Calculations on FeNbTe2 [P21/c] with r²SCAN+rVV10 yield an atomic volume of 23.8 Å³/atom. As measured, it has a volume of 22.91 Å³/atom (293 K, diffraction). Calculations on RbKS5 [Cm, monoclinic] with MACE-MPA-0 (machine-learned potential) yield an atomic volume of 33.3 Å³/atom. With DFT-r2SCAN, we obtain for Sr2MgSb2 [Cmc2_1, orthorhombic] an atomic volume of 34.3 Å³/atom. With r²SCAN+rVV10, we obtain for Rb2P2S6 [Immm, orthorhombic] an atomic volume of 26.7 Å³/atom. With DFT-r2SCAN, we obtain for Ag2CdSiSe3S [Pc, monoclinic] an atomic volume of 24.9 Å³/atom. With DFT-PBEsol, we obtain for Cd5Cu [Cmmm] (at 2 GPa) an atomic volume of 18.5 Å³/atom. With DFT-PBEsol, we obtain for cubic V3Si an atomic volume of 12.6 Å³/atom. In the lab, it shows a volume of 13.03 Å³/atom (diffraction). Calculations on NaAu3HfTe4 [P-43m, cubic] with r²SCAN+rVV10 yield an atomic volume of 30.4 Å³/atom. Calculations on K3Pr2DyS6 [C2/m, monoclinic] with r²SCAN+rVV10 yield an atomic volume of 27.1 Å³/atom. With DFT-HSE06, we obtain for Mn5FeGeGa [Amm2, orthorhombic] (remark: doubtful) an atomic volume of 15.8 Å³/atom. Calculations on BaAuZn11 [C2/m, monoclinic] with DFT-r2SCAN yield an atomic volume of 17.0 Å³/atom. Calculations on BaPbHgO2I2 [Cm, monoclinic] with r²SCAN+rVV10 yield an atomic volume of 27.2 Å³/atom.